In experiments on ZnS (F-43m), the thermal conductivity is 27 W/(m K) (300 K) and the thermal conductivity is 27 W/(m K) (cubic, single crystal, undoped). Within Boltzmann equation in PET-MAD, on a structure that the potential relaxed and DFT didn't, zinc-blende ZnS (space group F-43m) (temperature: 300) is found to have a share of the lattice thermal conductivity that is tunnelling between modes at 300 K by the Boltzmann equation in a learned potential of 1.21 %, a share of the heat-carrying phonons' scattering that is by four-phonon collisions at 300 K by the Boltzmann equation in a learned potential of 24.1 %, a free path beyond which half of the heat is carried at 300 K by the Boltzmann equation in a learned potential of 399.0 nm, a lattice thermal conductivity along a at 300 K by the Boltzmann equation in a learned potential of 43.85 W/(m K), a lattice thermal conductivity along b at 300 K by the Boltzmann equation in a learned potential of 43.85 W/(m K) and a lattice thermal conductivity along c at 300 K by the Boltzmann equation in a learned potential of 43.85 W/(m K). CeBaCl₆ (space group C2/m) was studied in r²SCAN+rVV10, where its energy above hull equals 61 meV/atom, its cohesive energy equals 4.32 eV/atom and its density equals 3.35 g/cm³. CaYPd4In2 (space group P-6m2) was studied in r2SCAN, where its electrons per atom (filled shells, In 5p) equals 2.2 and its band centre from the Fermi level (filled shells, In 5p) equals -2.77 eV. WMoNb₂V₄Te₁₆ (space group Amm2) was studied in rVV10, where its formation energy equals -0.23 eV/atom. MgCd3Se4 (space group P-43m) was studied in LDA, where its volume equals 26.6 Å³/atom. Within SG4, Zn₃Ge₃P₃SbAs₂ (space group Cm) is found to have a formation energy of -0.08 eV/atom. Within r2SCAN, SnRhCa₂O₆ (space group P2₁/c) is found to have a rms displacement at 298 K (Sn, a) of 0.056 Å, a rms displacement at 298 K (Sn, b) of 0.055 Å, a rms displacement at 298 K (Sn, c) of 0.057 Å, a rms displacement at 298 K (O, a) of 0.078 Å, a rms displacement at 298 K (O, b) of 0.080 Å and a rms displacement at 298 K (O, c) of 0.082 Å. PdCoRb₂Cl₆ (space group R-3m) was studied in r²SCAN+U, where its volume equals 24.5 Å³/atom. Within r²SCAN+U, B-site ordered inverse spinel Fe₂NiO₄ (space group P4₁22) is found to have a volume of 10.4 Å³/atom. GaYF₆ (space group Fm-3m) ((001)-plane biaxial strain: +2%, cell clamped out of plane) was studied in PBEsol (remark: without LO-TO splitting), where its highest zone-center phonon frequency equals 601 cm-1. hexagonal Mn₅Si₃ was studied in r2SCAN, where its rms displacement along one axis at 0 K (Mn) equals 0.041 Å and its rms displacement along one axis at 0 K (Si) equals 0.047 Å. Within HSE06, Fe6PtPd (space group Cm) is found to have a theoretical band gap of 0.00 eV. Within r²SCAN+rVV10, Mg₂NF(100) [I4₁/amd] on a MnPS₃(001) [C2/m] substrate is found to have a work of separation of 0.29 J/m², a shortest distance across of 3.06 Å and an interface dipole of -0.08 eV. NbTaN₂ (space group Pmm2) was studied in PET-MAD-S 1.6 (machine-learned potential), where its bulk modulus equals 275 GPa. Within r2SCAN, TaYSr₂O₆ (space group I4/m) is found to have an energy above hull of 16 meV/atom, a cohesive energy of 6.73 eV/atom, a density of 6.36 g/cm³ and a formation energy with spin-orbit coupling of -3.453 eV/atom. Within r2SCAN, RhSrTeO₆ (space group P312) is found to have a bulk modulus of 104 GPa.